DFT results

Compound & Symmetry & Case & Theory & Remark & Result & experimental value \\
\hline
body-centered tetragonal ZnO & - & - & DFT-r2SCAN & - & electronic band gap at the r2SCAN level without SOC 1.21 eV & ZnO (P63mc): band gap = 3.24 eV (powder, diffuse reflectance) \\
FeB & P-6m2 & +1.5% uniaxial strain along [1-100], other dimensions held & DFT-PBEsol & - & near-Fermi-level density of states (DOS, window half-width ≈ 0.2 eV) 0.451 states/eV per atom; Fermi velocity averaged over the Fermi surface 3.575 10⁵ m/s; ΔE vs. the undeformed cell 2.707 meV atom⁻¹; σ (uniaxial, tension positive) 7.128 GPa & - \\
natisite-type Li$_2$TiSiO$_5$ & - & - & DFT-r2SCAN & - & formation energy relative to the convex hull 0.0 meV atom⁻¹; E$_{coh}$ 5.92 eV atom⁻¹; volumetric mass density 3.11 g/cm3 & - \\
La$_2$NiHfO$_6$ & P2$_1$/c & - & r2SCAN+U & - & site magnetic moment (max.) 1.71 Bohr magnetons; magnetisation μ$_{0M}$ 0.00 T; energy advantage of parallel spin alignment over the best alternative arrangement -3 meV per magnetic atom & - \\
(012)-oriented FeSeS surface & Pmn2$_1$ & NM calculation & r2SCAN+rVV10 & may be polar & surface energy 1.3 J/m^2 & - \\
Pmmn Cu3Sn(001) on Cmcm ZrSi2(021) & - & - & r2SCAN+rVV10 & - & interface separation energy 1.92 J/m^2; shortest interatomic distance across the interface 2.37 Å; work function difference (Cu$_3$Sn minus ZrSi$_2$) -0.26 eV & - \\
K$_2$TlVCl$_6$ & P$\bar{1}$ & - & DFT-HSE06 & - & highest V on-site moment magnitude within atom-centered spheres 1.75 Bohr magnetons & - \\
Bi$_3$SbS$_3$Te$_3$ & Pm & - & rVV10 & - & heat of formation -0.3 eV atom⁻¹ & - \\